Calculated properties

At the HSE06 level, AuAg2Zn (P4/mmm) (remark: without LO-TO splitting) shows a highest-frequency Γ mode without LO–TO splitting of 166 cm^-1. At the r2SCAN level, Mg2Ni3Ir (P6_3/mmc) shows a ratio of absorption cross-section to particle volume for a small sphere suspended in water at wavelengths of 400 to 700 nm of 15 μm²/μm³ and a ratio of absorption cross-section to particle volume for a small sphere suspended in water at wavelengths of 700 to 1350 nm of 4.0 μm²/μm³. According to r2SCAN+rVV10, Na2CaNpBr8 (P2/m) has an effective valence band density of states (300 K) of 1.5e+20 cm^-3, an energy offset ΔE to the next same-spin valence band of 0.07 eV and an energy separation between the spin-up and spin-down valence-band maxima of 0.06 eV. According to r2SCAN, ScMg8Pt6 (R-3) has an elastic constant C11 of 149 GPa, an elastic constant C12 of 71.7 GPa, an elastic constant C13 of 65.0 GPa, an elastic constant C33 of 166 GPa, an elastic constant C44 of 39.6 GPa and an elastic constant C14 of 0.4 GPa. At the r2SCAN+U level, Tl2NiSnO6 (C2) shows an energy offset ΔE to the next same-spin valence band of 0.23 eV. At the HSE06 level, Na2LaBiS4 (P2/m) shows a calculated min. direct gap of 2.87 eV, a calculated Eg (with SOC) of 2.09 eV and a calculated minimum direct band gap with spin-orbit coupling of 2.39 eV. According to r2SCAN, Cs4NaHg3F12 (Im-3m) has an average Bader volume per Cs atom of 33.1 Å³, an average Bader volume per Na atom of 8.6 Å³, an average Bader volume per Hg atom of 16.6 Å³ and an average Bader volume per F atom of 15.4 Å³. According to SG4, the (100) surface of HfZrMo (I4mm) (6.7 Å film) (remark: doubtful: the cells may differ in a second way, such as a distortion that only some of them made, so their differences needn't come from the stated change) has a WF of 3.42 eV. According to revM06, hafnium oxide (Pbcn) has a calculated Eg of 8.47 eV. Measurements on HfO2 (amorphous) find a band gap of 5.7 eV (electron energy loss spectroscopy). At the r2SCAN level, BaAgF6 (P-1) shows a calculated Eg of 0.72 eV. According to r2SCAN, the 121Sb Mössbauer spectrum of Sc4SbAsTe2 (P2/m) has a Sb isomer shift δ (vs. InSb) of 1.55 mm/s, a Mössbauer quadrupole coupling of antimony of -0.14 mm/s, an electric field gradient Vzz at Sb of 0.31 ×10²¹ V/m² and an EFG asymmetry parameter η at the Sb site of 0.71. According to r2SCAN, the Zr4CuO2(001) surface (Cmcm) (terminated by Zr over O and, on the other side, terminated by O over Zr) has a γ_avg of 1.60 J m-2 and a mean surface stress (fxx + fyy)/2 (tension positive) of 1.2 N/m. According to LDA, AgCd2GaSe4 (I-42m) has an enthalpy of formation of -0.47 eV atom⁻¹. According to r2SCAN+U, Sr2V3O8(OH) (P2_1/m) has a maximum local spin magnetic moment μ_spin within a sphere of 1.50 μ_B, a mean spin splitting ⟨ΔEs⟩ of the filled bands (topmost 1 eV) of 0.002 eV, an average spin splitting in the lowest 1 eV of unoccupied states of 0.011 eV and an energy by which the best altermagnetic configuration is favored over the best non-altermagnetic one of 0.0 meV per magnetic atom. At the r2SCAN level, C40 niobium disilicide shows a calculated Eg of 0.00 eV. Measurements on NbSi2 (P6422) find a band gap of 0 eV (a metal, no gap). At the r2SCAN level, LaAl3 (Cmcm) shows a Drude plasma energy ħΩ_p of 2.39 eV, a square root of the mean-square Fermi velocity of 4.83 ×10⁵ m/s, a figure of merit ρ0λ of 44.2 ×10⁻¹⁶ Ω m², a lowest plasma frequency ωp of 2.06 eV, a maximum plasma energy ħω_p of 2.66 eV and a resistivity × MFP along the best axis of 36.0 ×10⁻¹⁶ Ω m². At the r2SCAN level, Li2Co12P7 (P-6) (remark: metallic, and in good metals electrons carry most of the heat) shows a bulk-to-shear modulus ratio of 2.03, a longitudinal sound velocity of 6.91 km/s, a S-wave velocity VS of 3.77 km/s, an average speed of sound of 4.20 km/s, a Debye temperature of 562 K and a κL,min of 1.6 W m-1 K-1. According to r2SCAN + spin-orbit coupling, Zn2TeS (Cm) has a Seebeck coefficient at zero doping and T = 900 K of -402 μV K⁻¹. At the r2SCAN+rVV10 with HSE06 band edges level, lanthanum diarsenide (P2_1/c) shows a p-type pinning energy E_pin(p) − E_VBM of -0.97 eV and an n-type pinning energy below the conduction band minimum of -0.66 eV. According to r2SCAN+rVV10, CuMoTeO6 (P2_12_12) has an average on-site force constant of Cu of 183 N/m, an average on-site force constant of Mo of 866 N/m, an average on-site force constant of Te of 381 N/m and an average on-site force constant of O of 237 N/m. According to r2SCAN+D3(BJ), CdGa2SnO6 (P-3m1) has an enthalpy of formation of -1.74 eV atom⁻¹. At the r2SCAN level, AgBiCr2O8 (I-4) shows a minimum Cr–O interatomic distance of 1.65 Å, a minimum Bi–O interatomic distance of 2.45 Å and a minimum Ag–O interatomic distance of 2.49 Å. At the r2SCAN+rVV10 level, Cs2CaNb6Cl18 (R-3) shows an E_above_hull of 0.0 meV atom⁻¹, a cohesive energy of 4.42 eV atom⁻¹ and a mass per unit volume of 3.80 g/cm^3. At the MS-B86bl level, BaNbSb2O8 (P-3m1) shows a DOS near EF (about ±0.4 eV) of 0.192 states/eV per atom. At the sX-LDA level, Ga4P3As (Pmm2) shows a V/N of 20.6 Å³/atom. At the r2SCAN level, a self-trapped hole in BaSiN2 (Cmce) (remark: no self-trapped carrier was found) shows a trapping energy E_trap of 0.00 eV. According to HSE06 + spin-orbit coupling, In0.5Al0.5As/GaAs0.4375Sb0.5625 on InP(001) has a conduction band offset Ec(GaAs0.4375Sb0.5625) − Ec(In0.5Al0.5As) of 0.008 eV, a valence band offset Ev(In0.5Al0.5As) − Ev(GaAs0.4375Sb0.5625) of -0.744 eV, a calculated energy gap of In0.5Al0.5As of 1.429 eV and a calculated energy gap of GaAs0.4375Sb0.5625 of 0.693 eV. At the HSE06 level, NiMo3S4 (P-1) shows a calculated Eg of 0.00 eV. At the r2SCAN level, Sc3Au2In2 (Cmmm) shows an elastic constant C44 of 25.3 GPa, an elastic constant C55 of 47.8 GPa and an elastic constant C66 of 51.4 GPa. According to r2SCAN+rVV10, PtS2Cl2 (C2/m) has an E_above_hull of 0.0 meV atom⁻¹, a cohesive energy of 3.50 eV atom⁻¹, a mass per unit volume of 5.29 g/cm^3 and an E_form (SOC) of -0.525 eV atom⁻¹. According to r2SCAN+DMFT at 600 K with a fixed double counting, HfMnB4 (Pbam) (double counting: fixed, bands: r2scan, kelvin: 600) has a magnetic-ion share of the DMFT DOS at the gap edge where that share is smaller (0 if gapless or if a wide band sets the gap) of 0.00 %. At the r2SCAN+rVV10 level, the (121) surface of Ba3SnO (Imma) (ending in 2 Ba over Ba2Sn2O2) shows a displacement of surface barium atoms away from the middle of the slab of -0.38 Å.